Computed values

Al2 Ir1 Rh1 (P4/mmm, #123), (102) face | DFT-r2SCAN | WF: 5.03 eV
Pm-3m LaB6(111) on Cmcm Ca3VN3(010) | r2SCAN+rVV10 (remark: this method failed a lab check: work of separation) | ideal work of separation: 0.97 J m⁻²
C15 terbium dialuminide, (100) face, half a plane of Tb termination above 2 Al | DFT-r2SCAN | mean in-plane tensile surface stress: 1.1 N/m
Cu5 La1 Sc4 (P4/mmm, #123) | DFT-r2SCAN | heat of formation: -0.23 eV/atom
Ga2 In6 O8 Pt1 (Fm-3m, #225) | DFT-r2SCAN | Pugh's ratio B/G: 2.43 | longitudinal wave speed c_L: 5.43 km s⁻¹ | transverse wave speed c_T: 2.80 km s⁻¹ | v_m: 3.14 km s⁻¹ | θ_D: 380 K | minimum lattice thermal conductivity: 1.0 W/m-K
rock-salt rubidium iodide, iodine vacancy hopping, q = +1 | DFT-HSE06 | E_m (shortest jump, 5.23 Å): 0.59 eV
Al1 La1 O1 (P4/nmm, #129) | DFT-HSE06 | calculated band gap: 0.00 eV
C3 Ca3 N3 Rh1 (P63/m, #176) | r2SCAN shifted to the HSE06 gap | ordinary refractive index at 589 nm: 3.81 | refractive index along the c axis at 589 nm: 2.34
Al2 Mg2 S1 Se4 (P-3m1, #164) | r2SCAN+U, scaled to measurement | Mn²⁺ luminescence energy from r2SCAN+U: 1.74 eV
Ag1 Sn1 (P63/mmc, #194) | DFT-r2SCAN | electron occupation of the 4d subshell per silver atom: 9.8 | mean energy of the filled silver 4d states measured from the Fermi level: -5.36 eV | electron occupation of the 5s subshell per tin atom: 1.7 | mean energy of the filled tin 5s states measured from the Fermi level: -7.08 eV | electron occupation of the 5p subshell per tin atom: 2.7 | mean energy of the filled tin 5p states measured from the Fermi level: -2.84 eV
hemisodium phosphate (P21/c, #14) | DFT-HSE06 | calculated smallest valence-to-conduction band separation at the same k-point: 7.57 eV | calculated energy gap including spin-orbit interaction: 7.57 eV
Ba2 Pd4 Sn3 Sr1 (P-4m2, #115), neutral Vac_{Sn} center (5-fold site), 30-atom simulation cell, with respect to the elemental phases | DFT-HSE06 (remark: doubtful: it includes the strain energy of another functional's geometry) | defect formation enthalpy ΔH_f: 2.21 eV
N4 Nb5 (R-3m, #166) | DFT-r2SCAN | heat of formation: -1.09 eV/atom
yttrium(III) selenide (Ia-3, #206) | DFT-r2SCAN | bulk modulus: 56 GPa
C9H13NO3 (P-1, #2) | DFT-HSE06 | calculated band gap: 5.97 eV
GaAlTeS (P3m1) | r2SCAN+rVV10 | heat of formation: -0.64 eV/atom
Hf1 Ir1 Zn1 (Cmcm, #63) | DFT-r2SCAN | plasma frequency ω_p: 5.14 eV | root-mean-square Fermi velocity: 7.21 ×10⁵ m/s | product of resistivity and mean free path: 14.2 ×10⁻¹⁶ Ω m² | minimum plasma frequency: 3.59 eV | highest plasma frequency ω_p in any direction: 6.47 eV | product of bulk resistivity and mean free path (ρ_0λ) along the optimal axis: 10.1 ×10⁻¹⁶ Ω m²
Bi1 Rh4 Sb12 (Im-3, #204), 121Sb Mössbauer parameters | DFT-r2SCAN | chemical isomer shift of antimony with respect to InSb: -0.92 mm/s | electric quadrupole interaction parameter eQV_zz for antimony: 7.66 mm/s | electric field gradient V_zz at Sb: -17.5 ×10²¹ V/m² | electric field gradient asymmetry η at the antimony nucleus: 0.75
Zn(NH3)CO3 (Pna21, #33) | r2SCAN+rVV10 and r2SCAN | electron Fröhlich coupling constant: 2.81 | electron polaron stabilization energy: 148 meV | e⁻ polaron eff. mass: 1.1 m_0 | Fröhlich polaron coupling constant for holes: 7.13 | average LO phonon energy: 51 meV
As1 Fe1 O6 Y1 (P21/m, #11) | r2SCAN+U+rVV10 | net magnetic moment μ: 0.00 Bohr magnetons per atom
MnGaGe (P4/nmm) | DFT-r2SCAN | absolute value of the nuclear quadrupole coupling constant of gallium: 25.9 MHz | highest Ga NQR frequency: 13.0 MHz | electric field gradient V_zz at Ge: -6.79 ×10²¹ V/m² | electric field gradient asymmetry η at the germanium nucleus: 0.00 | absolute value of the nuclear quadrupole coupling constant of germanium: 32.2 MHz | highest Ge NQR frequency: 5.36 MHz
Bi1 S8 Sb4 (F-43m, #216) | r2SCAN+rVV10 | electric field gradient V_zz at Bi: 0.00 ×10²¹ V/m² | electric field gradient V_zz at Sb: -3.84 ×10²¹ V/m² | electric field gradient asymmetry η at the antimony nucleus: 0.00 | absolute value of the nuclear quadrupole coupling constant of antimony: 50.5 MHz | highest Sb NQR frequency: 15.1 MHz
S1 Se2 Te1 Zn4 (P-4m2, #115) | DFT-HSE06 | calculated band gap: 2.07 eV
a-Sb31Te31Se30Ge8 | r2SCAN with HSE06's shift (remark: a learned potential made the glass) | optical constant n at 1550 nm: 3.928
cesium uranyl bromide (P21/c, #14) | r2SCAN and r2SCAN+rVV10 | high-frequency dielectric constant: 3.07 | phonon contribution to the static permittivity: 2.68 | index of refraction: 1.75 | birefringence: 0.107 | electronic zero-frequency reflectivity R(0): 0.075 | electronic part of the polarisability (α_el): 28.8 Å³ per formula unit
C16H15N5O (P-1) | r2SCAN+rVV10 | electron effective mass m_e* (3° off the b-axis): 7.7 m_0 | conduction-band effective mass at 2° from the a axis: 37 m_0
F6 H1 Hg1 Li2 (C2/m, #12) | DFT-r2SCAN | electric field gradient V_zz at Li: 0.036 ×10²¹ V/m² | absolute value of the nuclear quadrupole coupling constant of lithium: 0.035 MHz | highest Li NQR frequency: 0.018 MHz | electric field gradient V_zz at H: 0.70 ×10²¹ V/m² | electric field gradient asymmetry η at the hydrogen nucleus: 0.25
B2 NiGa | PET-OMATPES (a learned potential that was trained on r2SCAN), at its own relaxed structure and not DFT's | heat of formation: -0.36 eV/atom [experimental value: formation enthalpy -91 kJ/mol (B2)]
Cr1 Ni3 Rh12 (P4/mmm, #123) | DFT-r2SCAN | Fermi-level density of states: 0.92 per eV per atom
Au1 F1 O1 (R-3, #148), Vac_{O} center | DFT-HSE06 (remark: further charges may be stable) | (0/−1) defect level above the top of the valence band: 2.77 eV | (0/−1) defect level below the bottom of the conduction band: 0.46 eV
Cu2SnTe3 (Imm2), at 4.5 GPa | DFT-r2SCAN | lowest Γ-point phonon frequency excluding acoustic modes (imaginary reported as negative): 41.63 cm-1
H4 N1 O7 P2 Yb1 (P21/c, #14) | DFT-r2SCAN | average volume per atom: 11.4 Å³/atom [experimental value: volume 11.53 Å³/atom (120 K, diffraction)]